Task: estimate the r²SCAN result for Nb2CSn MAX phase (P63/mmc).
Answer: density of states N(E) averaged over approximately EF ± 0.2 eV 0.402 states/eV per atom

Task: estimate the r²SCAN result for TaNaN2 (R-3m).
Answer: ρ 8.10 g/cc, signed distance to the hull of all other phases (positive above) -166 meV per atom and atomization energy per atom 5.77 eV per atom

Q: What does r²SCAN give for PdMg2B2 (R-3m)?
A: The atomic volume is 12.3 Å^3/atom.

Q: What does EAM (force field) give for L12 Co3Ta?
A: The minimum optical phonon frequency ω_min at the Γ point (imaginary modes negative) is 157.7 cm-1.

Task: estimate the phonons alone in PBEsol, at 300 K result for Zr2CS MAX phase (P63/mmc).
Answer: electron mean free path at 300 K 23.1 nm

Task: estimate the r²SCAN result for PdNaRb2F6 (I4/mmm).
Answer: ρ 4.40 g/cc, signed distance to the hull of all other phases (positive above) -18 meV per atom and atomization energy per atom 3.69 eV per atom
Experiment gives it a density of 4.38 g/cm³ (tetragonal, 298 K, X-ray).

Q: What does GGA-PBE give for ZnCa2N2 (I4/mmm) (at 16 GPa)?
A: The minimum optical phonon frequency ω_min at the Γ point (imaginary modes negative) is 155.2 cm-1.

Task: estimate the PBE+rVV10L result for a 2D form of bismuth telluride (R-3m) (2 layers).
Answer: cleavage energy Ecl 0.31 J m⁻²

Q: What does PET-MAD-S 1.6 (machine-learned potential) give for Ti2PtAl (P3m1)?
A: The ΔHf is -0.46 eV per atom.

Task: estimate the HSE result for ZnBa2As2 (Ibam).
Answer: atomic volume 30.8 Å^3/atom
Experimentally, it has a volume of 30.14 Å³/atom (200 K, diffraction).

Task: estimate the SCAN result for a neutral W_i center in ordered W0.5Mo0.5S2 (P-6m2) (24-atom cell, from the pure elements) (remark: doubtful: it includes the strain energy of another functional's geometry).
Answer: formation energy 3.37 eV

Q: What does RPBE against the same mixture give for Pd2Ca2Li (Immm) (compare: mixture)?
A: The RPBE energy relative to the mixture of competing phases is -18 meV per atom.

Task: estimate the PW91 result for ordered Sc0.5Al0.5N (P3m1) (+0.8% biaxial strain in the (0001) plane).
Answer: atomic volume 12.7 Å^3/atom

Q: What does derived from HSE06 under pressure (with r2SCAN's cells and pressures) give for SnHgK2 (Cmcm)?
A: The absolute value of dE_g/d ln V in HSE06 is 0.85 eV.

Q: What does r2SCAN+U give for pyrochlore Ni2Hg2OF6?
A: The ΔHf is -1.84 eV per atom.

Q: What does GGA-PBEsol give for a (101) slab of argutite (germania) (12.1 Å film)?
A: The theoretical band gap Eg is 1.70 eV.
When bulk GeO2 (rutile, P42/mnm) is measured, the band gap is 4.68 eV (10 K, optical absorption).

Task: estimate the r²SCAN result for NbTaMoC3 (I4mm).
Answer: density of states N(E) averaged over approximately EF ± 0.2 eV 0.364 states/eV per atom

Task: estimate the r²SCAN result for BeRh2Hf (Fm-3m).
Answer: ρ 11.53 g/cc, signed distance to the hull of all other phases (positive above) 87 meV per atom, atomization energy per atom 6.08 eV per atom and density of states at the Fermi level 0.11 per eV per atom

Q: What does GGA-PBEsol give for ZrScGe (P4/nmm)?
A: The net spin moment is 0.00 μB/atom.

Q: What does r²SCAN give for Co6H (R-3)?
A: The largest local moment is 1.79 μB, the magnetization is 1.85 T and the unsigned degree of spin polarisation at EF is 60 %.

Task: estimate the an independent-particle absorption spectrum (r2SCAN+rVV10, shifted to G0W0's gap) result for SnCdSeBr2 (Cmcm) (gap: G0W0, wavelength: 589, thickness: 500).
Answer: constringence 13.7

Q: What does GGA-PBEsol give for T2-MgAl2C2 (P-3m1) (-3% uniaxial strain along [11-20])?
A: The atomic volume is 11.2 Å^3/atom.
Experimentally, unstrained MgAl2C2 (P-3m1) has a volume of 11.49 Å³/atom (298 K, diffraction).

Q: What does r2SCAN+rVV10 give for CaSiH (R-3m)?
A: The net spin moment is 0.00 μB/atom.

Task: estimate the GGA-PBEsol result for AlCo2Nb (P4/mmm).
Answer: minimum optical phonon frequency ω_min at the Γ point (imaginary modes negative) 166.7 cm-1, phonon-induced electrical resistivity parallel to the basal plane at 300 K 22.52 uOhm cm, e-ph resistivity at 300 K (I ∥ c) 18.62 uOhm cm, electron-phonon coupling strength λ 1.317 and electron mean free path λ (300 K) 6.635 nm

Task: estimate the MACE-MPA-0 (machine-learned potential) result for Sn2CuAg (P-3m1) (remark: without LO-TO splitting).
Answer: highest phonon wavenumber at q = 0 (without LO–TO splitting) 164 cm-1

Q: What does r2SCAN+rVV10 give for potassium calcium bromide (Pnma)?
A: The atomic volume is 32.4 Å^3/atom.

Q: What does HSE06+D3 give for selenium oxybromide (P-1)?
A: The atomic volume is 27.4 Å^3/atom.

Q: What does r²SCAN give for Zn3V (Pm-3m) (at 2 GPa)?
A: The density of states N(E) averaged over approximately EF ± 0.2 eV is 0.450 states/eV per atom and the average Fermi velocity is 3.940 10⁵ m/s.

Task: estimate the PET-OMat-S (machine-learned potential) result for InAl2PAs2 (I-4m2) (-0.75% biaxial strain in the (001) plane).
Answer: E_strained − E_unstrained 0.837 meV per atom and direction-averaged in-plane stress σip (positive for tension) -0.741 GPa

Q: What does r2SCAN+rVV10 give for In2LaI5 (Amm2)?
A: The minimum CB to CB+1 separation ΔE_min around the CBM is 0.03 eV, the minimum splitting between the top two valence bands near the VBM is 0.01 eV, the energy of the lowest opposite-spin conduction state above the conduction band minimum is 0.00 eV, the energy separation between the VBM and the opposite-spin valence band edge is 0.00 eV and the mean in-plane effective mass of holes mh* is 0.34 m₀.

Task: estimate the GFN1-xTB (tight binding) result for GaAl4As5 (Cm) (-1% uniaxial strain along [001]).
Answer: E_strained − E_unstrained 0.665 meV per atom and uniaxial stress σ (positive in tension) -0.961 GPa

Q: What does GGA-PBE give for Sr2Y2Cu13 (R-3m)?
A: The ΔHf is -0.11 eV per atom.